DFT results

## BeSiAsP (space group Cc)
DFT (r2SCAN) results
orientation-averaged linear CTE (1000 K): 7.0 10⁻⁶/K
orientation-averaged linear CTE (1300 K): 7.1 10⁻⁶/K

## scheelite strontium tungstate (space group I4₁/a, No. 88)
DFT (r2SCAN) results
orientation-averaged linear CTE (1000 K): 13.2 10⁻⁶/K

## RuSi₄P₄ (space group P1, No. 1)
DFT (r2SCAN) results
orientation-averaged linear CTE (1000 K): 6.1 10⁻⁶/K
orientation-averaged linear CTE (1300 K): 6.2 10⁻⁶/K

## thortveitite (scandium disilicate)
DFT (r2SCAN) results
orientation-averaged linear CTE (200 K): 1.6 10⁻⁶/K
orientation-averaged linear CTE (300 K): 2.7 10⁻⁶/K
orientation-averaged linear CTE (400 K): 3.4 10⁻⁶/K
orientation-averaged linear CTE (500 K): 3.9 10⁻⁶/K
orientation-averaged linear CTE (700 K): 4.4 10⁻⁶/K
orientation-averaged linear CTE (1000 K): 4.7 10⁻⁶/K
observed: linear thermal expansion coefficient 5.4 10⁻⁶/K (polycrystal, 295 to 1523 K, dilatometry up to 1250 °C)